formula, source, volume of the unit cell
"C7H7CuNO6 (C2/c, Z = 4, 298 K, diffraction)", lab-measured, "871.3 Å³, or 9.90 Å³ per atom"
"Rb3Mo2HCO13 (Pca21, 80 atoms per cell, 93 K, diffraction)", lab-measured, "1185 Å³, or 14.81 Å³ per atom"
"DyMn12 (I4/mmm, Z = 2, diffraction)", lab-measured, "357.8 Å³, or 13.76 Å³ per atom"
"Pt3O4 (Pm-3n, Z = 2)", lab-measured, "174.2 Å³, or 12.44 Å³ per atom"
"Nd (α, P63/mmc, 4 atoms per cell)", lab-measured, "136.5 Å³, or 34.12 Å³ per atom"
"CuSbF6 (R-3, hexagonal axes, Z = 3, single crystal, single-crystal XRD)", lab-measured, "354 Å³, or 14.75 Å³ per atom"
"MgB2 (P6/mmm, 3 atoms per cell, polycrystal)", lab-measured, "29.08 Å³, or 9.69 Å³ per atom"
"NaB6H30C6IN12 (R-3, hexagonal axes, 168 atoms per cell, diffraction)", lab-measured, "1803 Å³, or 10.73 Å³ per atom"
"CaH4C4O6 (C2/c, Z = 8, 298 K, diffraction)", lab-measured, "1127 Å³, or 9.39 Å³ per atom"
"MnP4O11 (P21/c, Z = 4, diffraction)", lab-measured, "878.8 Å³, or 13.73 Å³ per atom"
"C6H2O2NICl2 (Pnma, Z = 4, 90 K, diffraction)", lab-measured, "868.9 Å³, or 15.52 Å³ per atom"
"Sc3In (P63/mmc, 8 atoms per cell, X-ray diffraction)", lab-measured, "184.9 Å³, or 23.11 Å³ per atom"
"Nd3AlN (Pm-3m, Z = 1, X-ray powder diffraction)", lab-measured, "120.6 Å³, or 24.12 Å³ per atom"
"C7H5NO2 (P-1, 30 atoms per cell, 293 K, diffraction)", lab-measured, "297.2 Å³, or 9.91 Å³ per atom"
"MgCl2O10 (P42mc, Z = 2, diffraction)", lab-measured, "557 Å³, or 21.42 Å³ per atom"
"SeBr4 (P31c, 80 atoms per cell, diffraction)", lab-measured, "2735 Å³, or 34.18 Å³ per atom"
"BaYb2CoO5 (Pnma, Z = 4, diffraction)", lab-measured, "482.3 Å³, or 13.40 Å³ per atom"
"ZnAgF3 (Pm-3m, Z = 1, diffraction)", lab-measured, "58.86 Å³, or 11.77 Å³ per atom"
"Fe2Mo3O8 (P63mc, Z = 2, diffraction)", lab-measured, "291.2 Å³, or 11.20 Å³ per atom"
"BeO (wurtzite, P63mc, Z = 2, 293 K)", lab-measured, "27.51 Å³, or 6.88 Å³ per atom"
"K2AgI3 (Pnma, 24 atoms per cell, diffraction)", lab-measured, "924.4 Å³, or 38.52 Å³ per atom"
"Dy2O3 (cubic, Ia-3, Z = 16)", lab-measured, "1211 Å³, or 15.14 Å³ per atom"
"TlSb4F13 (I4/m, 36 atoms per cell, diffraction)", lab-measured, "611.5 Å³, or 16.99 Å³ per atom"
"Co3Ta (C36, P63/mmc, 24 atoms per cell)", lab-measured, "299.1 Å³, or 12.46 Å³ per atom"
"PrH2 (fcc, Fm-3m, Z = 4)", lab-measured, "167.9 Å³, or 13.99 Å³ per atom"
"MgH14SO11 (P212121, 108 atoms per cell, diffraction)", lab-measured, "976.2 Å³, or 9.04 Å³ per atom"
"Cu3Se2 (P-421m, 10 atoms per cell)", lab-measured, "175.4 Å³, or 17.54 Å³ per atom"
"YGaI (P-3m1, Z = 2, experimental cell quoted from ICSD 417149)", lab-measured, "172.9 Å³, or 28.82 Å³ per atom"
"Rb5Zr4F21 (P21, 60 atoms per cell, diffraction)", lab-measured, "1006 Å³, or 16.77 Å³ per atom"
"DyAs (NaCl type, Fm-3m, Z = 4)", lab-measured, "193.1 Å³, or 24.14 Å³ per atom"
"Y3Fe5O12 (garnet, Ia-3d, 160 atoms per cell, X-ray diffraction)", lab-measured, "1881 Å³, or 11.76 Å³ per atom"
"CdS (cubic, F-43m, 8 atoms per cell)", lab-measured, "196.1 Å³, or 24.52 Å³ per atom"